At the DFT-r2SCAN level, VPd3Pt3 (P6_3/m, hexagonal) shows a bulk elastic modulus of 233 GPa.
According to r2SCAN+U, Ra2YV3O8 (Cmmm, orthorhombic) has a distance to the convex hull of 77 meV per atom, a density of 7.25 g cm⁻³ and a DFT+SOC formation energy of -2.855 eV/atom.
According to DFT-r2SCAN, Ca2InRuO6 (P2_1/c, monoclinic) (evaluated at temperature T = 600 K) has a 50% thermal conductivity accumulation frequency of 67 cm^-1 and a 90% thermal conductivity accumulation frequency of 212 cm^-1.
According to DFT-r2SCAN, Ti2MnRh2CuAl2 (P-4m2, tetragonal) has a mean net atomic charge of Ti from Bader analysis of 1.41 e, a mean net atomic charge of Mn from Bader analysis of -0.76 e, a mean net atomic charge of Rh from Bader analysis of -2.28 e, a mean net atomic charge of Cu from Bader analysis of -0.80 e and a mean net atomic charge of Al from Bader analysis of 1.65 e.
According to DFT-HSE06, MnPo (P4/nmm, tetragonal) has a theoretical minimum vertical gap between the valence and conduction bands of 2.00 eV.
At the DFT-r2SCAN level, Sr2Cu2O5 (Pbam, orthorhombic) shows a shortest Cu–O bond length of 1.84 Å and a shortest Sr–O bond length of 2.57 Å.
According to r2SCAN+rVV10 with HSE06 band edges, a vacancy on the fluorine sublattice (VF) in Sn3F8 (tritin octafluoride) (P2_1/c, monoclinic) (Wyckoff 4e, fractional coordinates (0.27, 0.69, 0.46), defect formation energy minimized over allowed chemical potentials) (remark: further charges may be stable) has a midgap formation energy of 0.86 eV.
According to HISS, SrMgCu2 (R-3m) has a lowest zone-center optical phonon frequency (negative if imaginary) of 78.77 cm^-1.
According to r2SCAN+rVV10, discandium carbide (0001) grown on SrCuAs(0001) (remark: this method failed a lab check: work of separation) has a work of interfacial separation of 0.808 J/m^2.
According to DFT-r2SCAN, Zr3Ni8Cu (R3m, rhombohedral) has a modulus of rigidity of 82.9 GPa, a Young's modulus (Y) of 217 GPa, a Poisson ratio of 0.31, a density of 8.54 g cm⁻³, a modulus of hydrostatic compression of 185 GPa and an A^U of 0.14.
At the r2SCAN+rVV10 level, C20H20CoN6O10 (P-1, triclinic) shows a distance to the convex hull of 295 meV per atom, a cohesive energy of 4.93 eV/atom and a density of 1.78 g cm⁻³.
According to DFT-r2SCAN, BiPdSbO6 (P312, trigonal) (remark: signs depend on the cell's orientation) has a linear EO (Pockels) coefficient r22 of -3.18 pm/V and a linear EO (Pockels) coefficient r41 of 2.97 pm/V.
At the DFT-HSE06 level, ZrNF (zirconium nitride fluoride) (P2_1/c, monoclinic) shows a theoretical band gap of 3.3 eV.
At the DFT-r2SCAN level, LaAcO2Te (I4mm) (at 300 K) shows a third- to second-order force ratio F3/F2 in percent at classical thermal displacements of 15, a 4ph percentage of the scattering rate of heat-carrying modes of 11 and a percentage contribution of tunneling to thermal conductivity of 2.
At the HSE06 + spin-orbit coupling level, valence-band holes in Na2Ba2B10O17(OH)2 (C2, monoclinic) (remark: The holes are so heavy that they may hop rather than move in bands, which the calculation assumes) shows a maximum power factor divided by relaxation time at 300 K of 3.1 ×10¹⁰ W/(m K² s), a maximum power factor divided by relaxation time at 600 K of 2.2 ×10¹⁰ W/(m K² s) and a maximum power factor divided by relaxation time at 900 K of 1.9 ×10¹⁰ W/(m K² s).
At the DFT-HSE06 level, beta-silver gallium oxide shows a theoretical minimum vertical gap between the valence and conduction bands of 1.94 eV and a theoretical fundamental gap including spin–orbit effects of 1.78 eV. Experiment gives it a band gap of 2.2 eV (powder) and a band gap of 2.18 eV (β, cristobalite structure).